## Ba2CoReO6 [Fm-3m]
r2SCAN results
Curie temperature TC: 171 K
TMF: 272 K
Curie–Weiss temperature: -344 K

## mitscherlichite (K2CuCl4·2H2O)
r2SCAN+U results
Curie temperature TC: 2.4 K
TMF: 3.1 K
Curie–Weiss temperature: 3.1 K
spin wave (SW) bandwidth WSW: 2.8 meV
spin stiffness D: 12 meV Å²
exchange stiffness: 0.02 pJ/m
observed: Curie temperature 0.877 K, Curie-Weiss temperature 1.2 K

## MnF5 [P21]
r2SCAN+U+rVV10 results
Curie temperature TC: 37 K
TMF: 55 K
Curie–Weiss temperature: 55 K
spin wave (SW) bandwidth WSW: 25 meV
spin stiffness D: 38 meV Å²
exchange stiffness: 0.41 pJ/m

## BaPd3 [R-3m]
r2SCAN results
Curie temperature TC: 34 K
TMF: 42 K
Curie–Weiss temperature: 42 K
spin wave (SW) bandwidth WSW: 334 meV

## ScCrTaO6 [P42nm]
r2SCAN+U results
Curie temperature TC: 37 K
TMF: 48 K
Curie–Weiss temperature: 48 K
spin wave (SW) bandwidth WSW: 21 meV
spin stiffness D: 54 meV Å²
exchange stiffness: 0.43 pJ/m

## Cr2CoRu [Pmmm]
r2SCAN results
Curie temperature TC: 1600 K
TMF: 2260 K
Curie–Weiss temperature: -1620 K
spin wave (SW) bandwidth WSW: 672 meV

## BiFeO3 [C2/c]
r2SCAN results
Curie temperature TC: 596 K
TMF: 820 K
Curie–Weiss temperature: -801 K
spin wave (SW) bandwidth WSW: 97 meV
observed: BiFeO3 (R3c): highest magnon energy 72.5 meV (at 5 K, by inelastic neutron scattering, on co-aligned single crystals)

## Co2Sn3 [R-3c]
r2SCAN results
Curie temperature TC: 241 K
TMF: 282 K
Curie–Weiss temperature: 282 K

## NaLiNi(PO4)F [P21/c]
r2SCAN+U results
Curie temperature TC: 1.6 K
TMF: 7.1 K
Curie–Weiss temperature: 7.1 K
spin wave (SW) bandwidth WSW: 3.6 meV

## VMn2As [Fm-3m]
r2SCAN results
Curie temperature TC: 2020 K
TMF: 2630 K
Curie–Weiss temperature: -2430 K
spin wave (SW) bandwidth WSW: 858 meV

## NaMnF4 [P21/c]
r2SCAN+U results
Curie temperature TC: 21 K
TMF: 40 K
Curie–Weiss temperature: 40 K
spin wave (SW) bandwidth WSW: 10 meV
spin stiffness D: 6.6 meV Å²
exchange stiffness: 0.14 pJ/m
observed: Curie-Weiss temperature -19 K (powder, magnetic susceptibility)

## TlMoCl6 [R-3m]
r2SCAN+U+rVV10 results
Curie temperature TC: 11 K
TMF: 16 K
Curie–Weiss temperature: 16 K
spin wave (SW) bandwidth WSW: 17 meV
spin stiffness D: 41 meV Å²
exchange stiffness: 0.08 pJ/m

## Rb3ScCr2Se6 [C2/m]
r2SCAN+rVV10 results
Curie temperature TC: 43 K
TMF: 144 K
Curie–Weiss temperature: 144 K
spin wave (SW) bandwidth WSW: 46 meV

## GdMg2MnH8 [P-3m1]
r2SCAN results
Curie temperature TC: 4.9 K
TMF: 6.8 K
Curie–Weiss temperature: 6.8 K
spin wave (SW) bandwidth WSW: 0.84 meV
spin stiffness D: 2.0 meV Å²
exchange stiffness: 0.05 pJ/m

## D019 TiCo3
r2SCAN results
Curie temperature TC: 833 K
TMF: 1080 K
Curie–Weiss temperature: 1080 K
spin wave (SW) bandwidth WSW: 850 meV

## MgSc2VO6 [P1]
r2SCAN+U results
Curie temperature TC: 4.9 K
TMF: 6.2 K
Curie–Weiss temperature: 6.2 K
spin wave (SW) bandwidth WSW: 4.4 meV
spin stiffness D: 15 meV Å²
exchange stiffness: 0.06 pJ/m

## RhGeO4 [I41md]
r2SCAN results
Curie temperature TC: 105 K
TMF: 208 K
Curie–Weiss temperature: 208 K
spin wave (SW) bandwidth WSW: 265 meV

## K2MgRh2O6 [R-3]
r2SCAN results
Curie temperature TC: 197 K
TMF: 424 K
Curie–Weiss temperature: 424 K
spin wave (SW) bandwidth WSW: 424 meV

## Sr3CuRhO6 [C2/c]
r2SCAN results
Curie temperature TC: 26 K
TMF: 54 K
Curie–Weiss temperature: -50 K
spin wave (SW) bandwidth WSW: 30 meV

## RaVSe3 [Cmc21]
r2SCAN+rVV10 results
Curie temperature TC: 100 K
TMF: 164 K
Curie–Weiss temperature: 164 K
spin wave (SW) bandwidth WSW: 125 meV
spin stiffness D: 265 meV Å²
exchange stiffness: 0.82 pJ/m

## Ba2YMoO6 [P21/c]
r2SCAN+U results
Curie temperature TC: 16 K
TMF: 26 K
Curie–Weiss temperature: 26 K
spin wave (SW) bandwidth WSW: 39 meV
observed: Ba2YMoO6 (double perovskite, Fm-3m): Curie-Weiss temperature -91 K

## LuVO3 perovskite
r2SCAN+U results
Curie temperature TC: 53 K
TMF: 71 K
Curie–Weiss temperature: 71 K
spin wave (SW) bandwidth WSW: 33 meV
spin stiffness D: 49 meV Å²
exchange stiffness: 0.72 pJ/m
observed: Curie-Weiss temperature -220 K (distorted perovskite, annealed sample, magnetic susceptibility)

## Ba2Ni7F18 [P-1]
r2SCAN+U results
Curie temperature TC: 24 K
TMF: 39 K
Curie–Weiss temperature: -33 K
spin wave (SW) bandwidth WSW: 13 meV
spin stiffness D: 96 meV Å²
exchange stiffness: 0.23 pJ/m
observed: Ba2Ni7F18 (P1): Curie temperature 36 K

## La2Ge [P-62m]
r2SCAN results
Curie temperature TC: 548 K
TMF: 1040 K
Curie–Weiss temperature: 997 K
spin wave (SW) bandwidth WSW: 1120 meV

## Sc12Co6Si [Im-3]
r2SCAN results
Curie temperature TC: 161 K
TMF: 232 K
Curie–Weiss temperature: 232 K

## RhPtCu2 [R-3m]
r2SCAN results
Curie temperature TC: 68 K
TMF: 95 K
Curie–Weiss temperature: 95 K
spin wave (SW) bandwidth WSW: 180 meV

## Y4CuBi [P21/m]
r2SCAN results
Curie temperature TC: 113 K
TMF: 148 K
Curie–Weiss temperature: 145 K
spin wave (SW) bandwidth WSW: 187 meV

## CrSeBr [P3m1]
r2SCAN+rVV10 results
Curie temperature TC: 262 K
TMF: 481 K
Curie–Weiss temperature: 481 K
spin wave (SW) bandwidth WSW: 118 meV
spin stiffness D: 92 meV Å²
exchange stiffness: 1.6 pJ/m